Computed values

Hg₄Ti₂O [#164] | r2SCAN | density: 12.00 g/cm³ | cohesive energy: 2.75 eV/atom | states at Fermi level: 0.496 per eV per atom
AgHF2 [R-3m] | r²SCANh | calculated band gap: 2.9 eV
GaNi₂MgH [#123] | r2SCAN | volume: 11 Å³/atom
shandite-type Sn₂Ni₃S₂, ε = +2.4% along [0001], all other strain components zero | PBEsol | resistivity from phonons at 300 K (in the basal plane): 44.48 μΩ cm | resistivity from phonons at 300 K (along c): 91.78 μΩ cm | electron-phonon coupling constant λ: 0.470 | electrons' mean free path at 300 K: 4.847 nm; vs experimental value: unstrained Sn2Ni3S2 (R-3m): resistivity 40 μΩ cm (polycrystal, 98% dense, 300 K, Linseis LSR3-800)
silver indium telluride chalcopyrite | r²SCAN+rVV10 (remark: doubtful: it includes the strain energy of another functional's geometry) | energy of formation: -0.3 eV/atom; vs experimental value: formation enthalpy -115.1 kJ/mol (powder, 298 K, solid-state EMF at 420-489 K)
CdCl2-type CoCl2 [R-3m] | PBE0 | band gap by PBE0: 5.03 eV; vs experimental value: optical gap 3.35 eV (single crystal, charge-transfer absorption edge)
RhNiNa₂Ge₂ [#115] | PBEsol | net moment: 0.0 μB/atom
LaTeCl [#62] | HSE06+D3 | calculated band gap: 1.4 eV
CuIrMoW [#25] | r2SCAN | lowest optical phonon at the zone centre (negative if imaginary): 97.86 cm⁻¹
trisodium phosphate (Na₃PO₄) [#121], spin-unpolarized | r2SCAN | energy of formation: -2.3 eV/atom; vs experimental value: Na3PO4 (P-421c): formation enthalpy -460 kcal/mol, or -2.49 eV/atom (298 K)
MoP [P-6m2] | PBE | volume: 15 Å³/atom; vs experimental value: volume 14.35 Å³/atom (diffraction)
Hg₃Te₂F₂ [#199] | r2SCAN | energy of formation: -0.8 eV/atom
AlB2-type tantalum diboride [#191] | LDA | density of states within about 0.2 eV of the Fermi level: 0.311 states/eV per atom | mean Fermi velocity: 9.199 10⁵ m/s | shear modulus (Hill average): 227.0 GPa | Young's modulus (Hill average): 554.9 GPa | elastic constant C11: 657.6 GPa | elastic constant C12: 152.9 GPa; vs experimental value: shear modulus 228 GPa (powder), Young's modulus 478 GPa (ceramic, 298 K, extrapolated to zero porosity)
Zn₃Fe₄VC [#123] | PBE | energy of formation: 0.0 eV/atom
In₂Ba₃O₆ [#139] | PBE | density: 6.24 g/cm³ | energy above competing phases: -5 meV/atom | cohesive energy: 4.77 eV/atom
K3AuO [Pm-3m], -1.5% biaxial strain in the (001) plane | PBEsol | bulk modulus: 24 GPa
CoNiO₃ [#166] | r2SCAN | volume: 10 Å³/atom
Te₂ICl [#160] | r²SCAN with spin-orbit coupling | band gap by r2SCAN with spin-orbit coupling: 0.19 eV
BP, doped with 10^17 cm⁻³ Be, grown at 1100 °C with anion share 0.5 | HSE (25% exact exchange, 33% in cubic BN) defect energies in mass action | log10 of the holes per cm³: 16.92 | supersaturation: -0.750 eV
AlNiLa₂O₆ [#155] | r²SCAN+U | density: 6.84 g/cm³ | energy above competing phases: 15 meV/atom | states at Fermi level: 0.02 per eV per atom
MgNaN [#187] | r²SCAN+rVV10 | energy of formation: -0.3 eV/atom
rock-salt CaSe [Fm-3m] | PBEsol | shear modulus (Hill average): 34.66 GPa | Young's modulus (Hill average): 85.09 GPa | elastic constant C11: 118.3 GPa | elastic constant C12: 18.92 GPa | elastic constant C44: 27.15 GPa | highest zone-centre vibration of the computed cell: 198.3 cm⁻¹
ZnHgS₂ [#156] | Stillinger-Weber (force field) | bulk modulus: 87 GPa
LaAcBr6 [P-6] | DD-r²SCANH with spin-orbit coupling | excess of the least direct gap over the band gap by DD-r2SCANH: 0.00 eV